Computed values

## HfZr2CN2 in P3m1
DFT (PBE) results
mean atomic volume: 12.3 A^3/atom

## PbMg(CO3)2 in R-3, No. 148
r2SCANh results
mean atomic volume: 11.6 A^3/atom

## Li2BaTiO4 in I-42m, No. 121
r2SCAN, static, by perturbation theory results
static Kurtz–Perry effective NLO coefficient d_KP: 3.84 pm/V
static SHG d_max (parallel polarizations): 5.25 pm/V

## Cu3Au-type ScPt3
DFT (PBEsol) results
near-Fermi-level density of states (DOS, window half-width ≈ 0.2 eV): 0.658 states/eV per atom
polarization-averaged intraband plasma energy: 4.903 eV
orientationally averaged ρλ figure of merit: 10.10 10⁻¹⁶ Ω m²

## Mn3Ir4 in Immm, No. 71
r2SCAN meta-GGA results
net magnetic moment μ: 0.00 μB per atom

## AlTi4N5 in I4/mmm, No. 139
r2SCAN, from the optical spectrum results
Drude plasma frequency: 6.27 eV

## YAlSe3 in C2/m
rev-vdW-DF2 results
net magnetic moment μ: 0.00 μB per atom

## GaScN2 in R3m
DFT (PBEsol) results
electron effective mass m*: 0.22 m_e

## Mg9Se8I2 in P-3m1, No. 164
r2SCAN, of the electrons alone, at long wavelengths results
n_max − n_min: 0.062
n: 2.333

## zinc-blende GaP in F-43m, -3% biaxial strain in the (111) plane, other dimensions held
DFT (PBEsol) results
lowest zone-centre optic mode frequency (negative when imaginary): 380.4 cm⁻¹
ε_∞ (isotropic average): 10.30
directionally averaged long-wavelength refractive index: 3.210
birefringence (n_e − n_o): 0.067
experimental value: unstrained GaP (F-43m): electronic permittivity = 9.11, refractive index = 3.31 (visible)

## CeZr2N4 in R-3m
r2SCAN meta-GGA results
net magnetic moment μ: 0.00 μB per atom

## ordered In0.5Ga0.5N in P3m1, No. 156, using the InAlN2 cell parameters
DFT (PBEsol) results
lowest zone-centre optic mode frequency (negative when imaginary): 100.6 cm⁻¹

## Cu3ZnO4 in Pc, No. 7
r2SCAN meta-GGA results
theoretical lowest direct bandgap: 0.93 eV

## Ag2RuTaO6 in R-3, No. 148
r2SCAN meta-GGA results
mean atomic volume: 11.6 A^3/atom

## Ti2RuIr in Fm-3m
PBEsol with the coupling to phonons results
γ: 24.33 mJ/(mol K²)

## HfTaC2 in P4/nmm, No. 129
r2SCAN meta-GGA results
elastic stiffness constant C33: 646.6 GPa
elastic stiffness constant C44: 205.2 GPa
Voigt-Reuss-Hill Poisson ratio ν_VRH: 0.193
longitudinal wave speed c_L in a polycrystal: 6.587 km/s
shear sound speed (polycrystalline): 4.063 km/s
elastic Debye temperature θ_D: 587.2 K

## UNiSi3 in Cmmm, No. 65
r2SCAN meta-GGA results
maximum local magnetic moment: 2.15 μB
magnetization: 0.00 T
modulus of the electron spin polarization P(E_F): 0.0 %
energetic preference for ferromagnetism over the lowest-lying alternative ordering: -42 meV per magnetic atom

## MgThSe3 in Pnma
r2SCAN+rVV10 results
G-modulus: 32 GPa
Young modulus: 82 GPa

## NbSSe in P63mc, No. 186, nanosheet, layer number N = 1
rev-vdW-DF2 results
energy of cleavage: 0.46 J/m²

## LaAlSiH in P3m1
DFT (PBEsol) results
electron-phonon resistivity at 300 K: 26.5 micro-ohm cm

## LaRuSn in Pnma, No. 62
r2SCAN meta-GGA results
net magnetic moment μ: 0.00 μB per atom

## Y2V2O3S2 in I4/mmm, No. 139, double counting: following, kelvin: 600
PBEsol+DMFT at 600 K results
magnetic-ion PDOS normalized to the total DOS at the poorer DMFT gap edge (0 when the gap is absent or determined by a wide band): 77 %

## SrRh2Sb2 in I4/mmm, No. 139
r2SCAN meta-GGA results
remark: the magnetic order is undecided
maximum local magnetic moment: 0.38 μB
magnetization: 0.09 T
modulus of the electron spin polarization P(E_F): 8 %
energetic preference for ferromagnetism over the lowest-lying alternative ordering: 1.2 meV per magnetic atom

## BaAlSi in P-6m2
DFT (PBEsol) results
remark: doubtful
electron-phonon resistivity at 300 K: 73.3 micro-ohm cm

## EuYBrF4 in I4/mmm, No. 139
r2SCAN meta-GGA results
calculated density: 5.07 g/cm^3
energy above the lowest-energy combination of other phases: 56 meV per atom
atomization energy per atom: 5.51 eV/atom

## LuNi4As2 in P42/mnm, No. 136
PBEsol+DMFT at 600 K with a fixed double counting, paramagnetic results
energy gap from paramagnetic DMFT: 0.0 eV
effective mass enhancement from dynamical mean-field theory: 1.4
coefficient of the T-linear electronic heat capacity per formula unit in DMFT: 12.8 mJ/(mol K²)
largest equal-time local moment along one axis in DMFT: 1.00 μB
max. long-lived local moment m_z (DMFT, PM phase): 0.1 μB

## Rb2NiCl6 in I4/mmm
r2SCAN+rVV10 results
enthalpy of formation: -1.40 eV/atom

## NaCrF3 in C2/c, No. 15
r2SCAN+rVV10 results
calculated density: 3.42 g/cm^3
energy above the lowest-energy combination of other phases: 117 meV per atom
atomization energy per atom: 4.31 eV/atom

## Heusler ScCu2Al(331) slab
DFT (PBE) results
surface energy γ: 1.54 J/m²

## TaCu2Ga in Fm-3m
rSCAN results
remark: doubtful
near-Fermi-level density of states (DOS, window half-width ≈ 0.2 eV): 0.404 states/eV per atom

## Be2AlAsSe2 in Pmn21
r2SCAN+rVV10 results
net magnetic moment μ: 0.00 μB per atom

## ZnO in F-43m
r2SCAN meta-GGA results
remark: doubtful: it includes the strain energy of another functional's geometry
energy relative to wurtzite: 9.65 meV per atom